Computed values

LaHfSbO6 [P312, No. 149] by HSE06 hybrid DFT => atomic volume 14.4 Å3/atom
Mg2TiGeO6 [R3], -0.8% uniaxial strain along [0001] by GGA-PBEsol => electron band mass 1.36 m0
K2PbS3 [Cmc21, No. 36] by r²SCAN+rVV10 => ρ 3.52 g/cm^3, crystal binding energy relative to isolated atoms 3.22 eV per atom
CoNi2PdSi8 [Pmm2, No. 25] by SevenNet-0 (machine-learned potential) => E_form -0.38 eV per atom
MnFeS2 [P-4m2] by r2SCAN meta-GGA => ρ 3.61 g/cm^3, energy above the convex hull of competing phases 32 meV per atom, crystal binding energy relative to isolated atoms 4.25 eV per atom
GeSSe [P3m1], sheet, 3 layers by PET-OMat-S+D3(BJ) (machine-learned potential) => cleaving energy 0.36 J/m^2
antifluorite lithium sulfide [Fm-3m, No. 225] by GGA-PBE => ε(0) 7.8
tetragonal BaO2 [I4/mmm], at 7.5 GPa by PBE+D3(BJ) => electron band mass 0.53 m0
CdCN2 [R-3m] by r2SCAN meta-GGA => electron band mass 0.67 m0
CuFe2O2F4 [P42/mnm, No. 136] by r²SCAN+rVV10 => computed band gap 1.26 eV
MgZnO2 [P3m1, No. 156] by GGA-PBEsol => C44 43.06 GPa, Poisson's ratio (Voigt–Reuss–Hill average) 0.352, polycrystalline longitudinal sound velocity 6.634 km/s, isotropic aggregate VS 3.167 km/s, Debye temperature ΘD from the average sound velocity 465.5 K
Pt3Tl2Pb [P6/mmm, No. 191] by r2SCAN meta-GGA => E_form -0.10 eV per atom
Th5SiBi3 [P63/mcm] by r²SCAN+rVV10 => ρ 11.44 g/cm^3, energy above the convex hull of competing phases -44 meV per atom, crystal binding energy relative to isolated atoms 5.68 eV per atom, density of states at the Fermi energy 0.81 per eV per atom
CsCoCl4 [P4/mmm, No. 123] by r²SCAN+U+rVV10 => ρ 3.29 g/cm^3, energy above the convex hull of competing phases 168 meV per atom, density of states at the Fermi energy 0.28 per eV per atom
Li7Pt2As3 [P3m1, No. 156] by GGA-PBE => ρ 6.50 g/cm^3, energy above the convex hull of competing phases 20 meV per atom, crystal binding energy relative to isolated atoms 3.26 eV per atom, density of states at the Fermi energy 0.25 per eV per atom
GdMn3V4O12 [Im-3] by r²SCAN+U => ρ 5.78 g/cm^3, energy above the convex hull of competing phases 38 meV per atom
AgInSn [R3m, No. 160] by GGA-PBEsol => lowest q = 0 optical phonon frequency ν_opt (minus sign if imaginary) 41.68 cm⁻¹
γ-CuI [F-43m] by GGA-PBEsol => C44 24.00 GPa, Poisson's ratio (Voigt–Reuss–Hill average) 0.351, polycrystalline longitudinal sound velocity 3.466 km/s, isotropic aggregate VS 1.659 km/s, Debye temperature ΘD from the average sound velocity 187.2 K [expt.: C44 18.2 GPa (sphalerite), longitudinal speed of sound 2.797 km/s (zincblende, single crystal, 300 K, Hill average of single-crystal constants, ultrasonic pulse), Debye temperature 165 K (from elastic constants, from the elastic constants measured by Hanson et al.)]
potassium scandium diphosphate [R3, No. 146] by r2SCAN meta-GGA => E_form -2.84 eV per atom
Ba2N [R-3m], +1.2% biaxial strain in the (0001) plane by GGA-PBEsol => atomic volume 33.9 Å3/atom [expt.: unstrained Ba2N (R-3m): volume 35.03 Å³/atom (293 K, diffraction)]
V2Zn4O [P-3m1, No. 164] by r2SCAN meta-GGA => atomic volume 12.8 Å3/atom
ZnTe with 11% ZnSe, doped with 10^17.87 cm⁻³ P, grown at 1000 °C with anion share 0.27 by HSE (33% exact exchange) defect energies with mass action (remark: in holes, at the solubility limit) => log10 of the doping limit in cm⁻³ 19.13
Au2Sn4P3 [R-3m, No. 166] by r2SCAN meta-GGA => magnetization M 0.00 μ_B/atom
KBa3 [Fm-3m, No. 225] by GGA-PBEsol => bulk modulus B0 7 GPa